Compound	Symmetry	Case	Theory	Remark	Result	experiment
O8 Ti4 V1	P1, #1	-	r2SCAN+U	-	shear elastic modulus 75 GPa; E 183 GPa	-
Cu2 Hg1 S3 Si1 Te1 (110) surface	Cm, #8	-	r²SCAN	-	surface energy σ 0.33 J m⁻²	-
Hf2CrN	P63/mmc	-	r2SCAN+SOC	not the ground state	net magnetic moment μ 0.62 μB/atom	-
Cu2GeS3	Imm2	-	r²SCAN	-	C44 51.9 GPa; C55 50.1 GPa; C66 23.2 GPa	-
La4N2O3	C2/m	-	r²SCAN	-	lowest optical phonon frequency at Γ (imaginary shown as negative) 66.89 1/cm; direction-averaged optical dielectric constant 5.251; polarization-averaged long-wavelength refractive index 2.292	-
WNi8Ir2	P-1	-	r²SCAN	-	density of states at the Fermi energy including spin-orbit interaction 1.02 per eV per atom; E_coh (SOC) 5.19 eV atom⁻¹	-
molybdenum sulfoselenide	P3̄m1, #164	-	HSE06 + spin-orbit coupling	-	undoped Seebeck coefficient at 900 K in the density-of-states scattering model 584 μV K⁻¹	-
B2 IrAl	Pm-3m	+2.25% biaxial strain in the (110) plane	HSE06	-	V/N 13.7 Å3/atom	-
Fe1 Ni6 Pd1	P6̄m2, #187	-	r²SCAN	-	saturation magnetization 1.02 T; spin polarisation at the Fermi level -76 %	-
N2 O2 Pt1	R3̄m, #166	-	HSE06+D3	doubtful: two programs disagree under rev-vdW-DF2	c lattice constant 24.50 Å	-
S3 Si1 Te3 Y8	R3̄m, #166	-	HSE06	-	computed band gap in the presence of spin-orbit coupling 0.00 eV	-
Li2Sr3Zn2P4	P-3m1	-	r2SCAN shifted to the HSE06 gap	-	computed excess of the optical onset over the energy gap 1.01 eV; direct absorption onset at α = 10 μm⁻¹ 2.70 eV; direct optical absorption coefficient α at λ = 589 nm 0.60 per μm; ideal solar cell efficiency η (thickness L = 0.5 μm, direct absorption) 13.9 %	-
Mg1 N4 W1 Zn2	I4̄2m, #121	mobile electrons	HSE06 + spin-orbit coupling	-	thermopower S with 1e+18 carriers/cm³ at 900 K -643 μV K⁻¹; thermopower S with 1e+19 carriers/cm³ at 900 K -446 μV K⁻¹; thermopower S with 1e+20 carriers/cm³ at 900 K -259 μV K⁻¹; thermopower S with 1e+21 carriers/cm³ at 900 K -123 μV K⁻¹	-
Br3 Hg1 Mn1	C2/m, #12	-	r2SCAN+U+rVV10	-	formation enthalpy -0.93 eV atom⁻¹	-
GaAlPAs	R3m	-3% uniaxial strain along [0001]	LDA	-	strain-induced change in total energy 8.888 meV/atom; uniaxial stress (+ tensile, − compressive) -4.431 GPa	-
cubic struvite analogue CsMgAsO₄·6H₂O	-	mobile electrons	HSE06 + spin-orbit coupling	-	thermopower S with 1e+18 carriers/cm³ at 600 K -495 μV K⁻¹; thermopower S with 1e+19 carriers/cm³ at 600 K -299 μV K⁻¹; thermopower S with 1e+20 carriers/cm³ at 600 K -125 μV K⁻¹	-
Hf2 Ru1 Ti1	P4/mmm, #123	-	TM	-	formation enthalpy -0.34 eV atom⁻¹	-
ZnW2O6	Cc	-	r2SCAN+U	-	depth of the other spin channel's band edge below the valence band maximum 0.01 eV; spin splitting between the conduction band edges 0.36 eV	-
Hf2 Mn1 Rh1	P4/mmm, #123	under uniaxial strain of +1.6% in the [110] direction, other dimensions fixed	PBEsol	-	DOS within ~0.2 eV of EF 0.330 states/eV per atom; strain-induced change in total energy 3.605 meV/atom; uniaxial stress (+ tensile, − compressive) 4.438 GPa	-
Bi1 Pd3 Se1	Imma, #74	-	r²SCAN	-	ε2 at 3 eV excluding the intraband (Drude) term 11; ε2 at 5 eV excluding the intraband (Drude) term 6.2	-
PrFeCo4	P-6m2	-	r²SCAN	4f moments left out	maximum magnetic moment on an individual atom 2.91 μ_B; saturation magnetization 1.20 T; magnitude of the spin polarization at the Fermi level 53.5 %; energy of the lowest non-ferromagnetic order relative to the ferromagnetic state 73 meV per magnetic atom	-
Co2 O8 Os1 Pa1	Cmmm, #65	-	r2SCAN+U	-	V/N 11.7 Å3/atom	-
EuYbSi4N7	P63mc	-	r²SCAN	-	V/N 11.6 Å3/atom	volume = 11.62 Å³/atom (293 K, diffraction)
Co1 Rh1 Ta2	P4/mmm, #123	-	r²SCAN	-	density of states at the Fermi energy 0.62 per eV per atom	-
Ni4 Y3 Zn7	C2/m, #12	-	r²SCAN	-	L* value 82; CIELAB a* 0.00; b* coordinate in CIELAB colour space 1; CIELAB chroma C* 1	-
Ag1 Sn2 Te3	Immm, #71	under uniaxial strain of +3% in the [010] direction, other dimensions fixed	PET-MAD-S 1.6 (machine-learned potential)	-	lowest optical phonon frequency at Γ (imaginary shown as negative) -45.53 1/cm	-
CaAg2O4	I41/a	Y on Ca's site, in equilibrium with the phases into which the crystal would decompose	r2SCAN with HSE06 band edges	further charges may be stable	formation energy for EF in the middle of the band gap -0.69 eV	-
Bi4 S12 Si3	I4̄3d, #220	-	r2SCAN+rVV10	-	formation enthalpy -0.46 eV atom⁻¹	-
magnesium metastannate	P2₁/m, #11	(001) biaxial strain, ε∥ = +3%, ε⊥ = 0	r2SCAN+D3(BJ)	-	mean nearest-neighbour distance 1.980 Å; smallest first-neighbour distance of oxygen 1.960 Å; longest O–X distance (X = first-shell neighbor) 2.263 Å	-
Pd4InSe8	F-43m	-	r²SCAN	-	unscreened plasma energy of the conduction electrons 2.93 eV; lowest plasmon energy 17.70 eV; solar absorptance of an opaque sample 54 %; visible light transmittance of a 10 nm film 26 %; average interband ε₂ between 800 and 2500 nm 17	-
ScNbSnC	P-6m2	-	r²SCAN	-	Sc-3d N(EF) per eV per Sc atom 0.49; Nb-4d N(EF) per eV per Nb atom 0.86; Sn-5s N(EF) per eV per Sn atom 0.060; Sn-5p N(EF) per eV per Sn atom 0.25; C-2p N(EF) per eV per C atom 0.11	-
CsAcTe2	R-3m	Sb substituting for Te, 25% Sb	r2SCAN+D3(BJ)-ATM	doubtful: the cells may be in different spin or electronic states, so their differences needn't come from the stated change	computed widest band gap in the vicinity of the Fermi level 0.963 eV; computed HOMO-LUMO gap 0.000 eV	-